SevenNet-0 (machine-learned potential) predicts that cubic InAlO₃ (Pm3̄m, No. 221) (remark: without LO-TO splitting) has a highest-frequency Γ mode without LO–TO splitting of 732 cm⁻¹. r²SCAN predicts that monoclinic CeUPu₂N₄ (P2/m, No. 10) has a calculated band gap Eg of 0.00 eV. PBEsol gives rhombohedral In₆AlAs₆Sb (R3m, No. 160) a V/N of 28.3 A^3/atom. r²SCAN gives orthorhombic Zr₆Ru₅Pd (Immm, No. 71) a Bader volume averaged over Zr sites of 13.3 Å³, a Bader volume averaged over Ru sites of 21.9 Å³ and a Bader volume averaged over Pd sites of 20.7 Å³. r²SCAN predicts that cubic BiMn₇O₁₂ has a volume magnetization μ0M of 1.58 T and a spin polarization at EF of 100 %. r²SCAN gives triclinic Ca₂AgZnF₈ (P1̄, No. 2) a Curie-Weiss temperature θCW of 4.0 K. r2SCAN+U+rVV10 predicts that Rb2CoCl4 (Pnma) has a V/N of 29.3 A^3/atom. Measurements on it find a volume of 30.68 Å³/atom (diffraction). HSE06 predicts that a F_O center in Ga–O glass (40 at.% Ga and 60 at.% O) (remark: this method failed its lab check; a learned potential made the glass; only 2 of 6 sites gave a value) has a standard deviation of the (+1/0) charge transition level above the VBM across sites of 0.21 eV and a standard deviation of the (0/-1) charge transition level above the VBM across sites of 0.74 eV. r2SCAN with HSE06 band edges predicts that LaSeF (P63/mmc) has a p-type doping limit above the VBM of 0.84 eV and an n-type pinning energy below the conduction band minimum of -1.02 eV. HSEsol gives Ba16Al8SnSb7S39Cl (Cm) an enthalpy of formation of -1.59 eV per atom. RPA+ on r2SCAN's orbitals gives interstitial Mn diffusion in zincblende GaP (charge state 0, unpaired electrons: 3) a 3D migration barrier of 0.61 eV. revTPSS gives TlGeSbCl6 (P312) an enthalpy of formation of -0.87 eV per atom. r2SCAN+rVV10 predicts that La3AgSnSe7 (P63) has a calculated min. direct gap (incl. SOC) of 1.71 eV. r²SCAN predicts that orthorhombic YCo₂Al₅ (Immm, No. 71) has a mean imaginary part of the interband dielectric function from 800 to 2500 nm of 33. r²SCAN predicts that LaZn2Si2 (P4/nmm) has a V/N of 18.8 A^3/atom. r²SCAN predicts that Ca(SCN)2 (C2/c) has a principal EFG component Vzz at the Ca site of 2.87 ×10²¹ V/m², an EFG asymmetry (Ca) of 0.86, a Ca quadrupolar coupling magnitude of 2.84 MHz, a highest nuclear quadrupole resonance frequency of calcium of 0.559 MHz, a principal EFG component Vzz at the C site of -3.72 ×10²¹ V/m² and an EFG asymmetry (C) of 0.22. r²SCAN predicts that hexagonal Y₃Zr₄ (P6₃/m, No. 176) has a bare conduction-electron plasma energy Ep of 2.29 eV, a minimum principal-axis bare plasma energy ħω_p,min of 2.06 eV, an energy of the lowest plasmon mode of 14.22 eV, a −ε1/ε2 at 633 nm of 0.17, a solar energy absorption of an opaque layer of 40 % and a T_vis of a 10 nm film of 21 %. HSE06 gives a Cu_Ga center in In–Ga–Zn–O glass (14.3 at.% In, 14.3 at.% Ga, 14.3 at.% Zn and 57.1 at.% O) (mean over sites) (remark: this method missed its lab check; a learned potential made the glass; only 1 of 6 sites gave a value) an E_vert(-1→-2) referenced to the valence band maximum of 4.35 eV and a vertical defect level below Ec, charge state -1 to -2 of -1.58 eV. r2SCAN+U gives AcMoO4 (I41/a) a closest Mo–O contact distance of 1.84 Å and a closest Ac–O contact distance of 2.57 Å. r²SCAN predicts that Ga4Te5Se (P1) has a reciprocal of the direction-averaged inverse hole effective mass of 0.314 mₑ, a max. Γ phonon freq. (computed cell) of 260.3 cm⁻¹ and an alloy formation enthalpy from the Cc parent compounds Ga₂Se₃ and Ga₂Te₃ of 3.482 meV atom⁻¹. r²SCAN gives ScAl₃ on top of BAs(001) a γ_int of 0.73 J/m². r²SCAN gives orthorhombic IrZn₅ (Cmmm, No. 65) a CIELAB lightness L* of 79, a CIE 1976 a* coordinate of 1, a b* value of 3 and a CIELAB chroma C* of 4. PBEsol predicts that rhombohedral CdAlAsSe (R3m, No. 160) (remark: doubtful) has an ε∞ (isotropic average) of 8.902 and an orientationally averaged refractive index in the long-wavelength limit of 2.984. r²SCAN predicts that a (221) slab of monoclinic Fe₇Co₄Ga (C2/m, No. 12) has a specific surface energy of 2.48 J/m².